Task: estimate the PBEsol result for Zr2N2S (P-3m1) (at 2 GPa).
Answer: calculated bandgap energy 0.53 eV
In experiments on Zr2N2S (P63/mmc), the optical gap is 2.9 eV (film, nanostructure, 99 nm, ellipsometry).

Task: estimate the HSE06@PBE result for ordered Ga0.5Al0.5N (P3m1) ((11-20) plane strained biaxially by +2%).
Answer: calculated bandgap energy 3.78 eV

Q: What does PBEsol give for Al2InP2As (I-4m2) ((001) plane strained biaxially by +1.5%)?
A: The calculated bandgap energy is 1.40 eV.

Q: What does HSE06 give for dithionitronium hexafluoroarsenate (C2/m)?
A: The calculated bandgap energy is 3.36 eV.

Task: estimate the PBE result for the (11-20) surface of ordered Sc0.5In0.5N (R-3m) (t_film = 9.9 Å).
Answer: calculated bandgap energy 0.41 eV

Task: estimate the r2SCAN result for potassium molybdate (I-42d).
Answer: calculated bandgap energy 5.13 eV

Q: What does HSE06@PBE give for strontiofluorite (strontium fluoride)?
A: The calculated bandgap energy is 9.10 eV.

Q: What does GW (G0W0 from PBE) give for 3C-silicon carbide (F-43m) (+1% [110] uniaxial strain)?
A: The calculated bandgap energy is 2.13 eV.
Experimentally, unstrained SiC (3C, F-43m) has a band gap of 2.42 eV (indirect, cryogenic temperature).

Q: What does PBE give for Ta2NbHf2C5 (Imm2) (applied [100]–[001] shear of +0.75%)?
A: The calculated bandgap energy is 0.00 eV.

Q: What does HSE06@PBE give for Mg3Zn3SSe5 (Cm) (+2.25% biaxial strain in the (001) plane)?
A: The calculated bandgap energy is 2.42 eV.

Q: What does HSE06@PBE give for ordered CdS0.5Te0.5 (P-4m2) ((001) plane strained biaxially by -0.75%)?
A: The calculated bandgap energy is 1.21 eV.

Task: estimate the HSE06@PBE result for RbO3Br (R3m) ((0001) plane strained biaxially by -1%).
Answer: calculated bandgap energy 5.20 eV

Task: estimate the r2SCAN result for Rh5Cd2In37 (P422).
Answer: calculated bandgap energy 0.00 eV

Task: estimate the PBEsol result for Cu2LuSi2 (I4/mmm) (in the unit cell of CaCu2Si2).
Answer: calculated bandgap energy 0.00 eV
Experimentally, unstrained Cu2LuSi2 (I4/mmm) has a band gap of 0 eV (a metal, no gap).

Task: estimate the r2SCAN result for L12 scandium trialuminide (Pm-3m) ((111) plane strained biaxially by +0.8%).
Answer: calculated bandgap energy 0.00 eV

Task: estimate the HSE06 result for Ti2BiKO6 (R3).
Answer: calculated bandgap energy 4.52 eV
In the lab, K0.5Bi0.5TiO3 (alloy, P4mm) shows an optical gap of 3.01 eV (ceramic, direct, (αhν)^2 plot, UV-visible Tauc plot).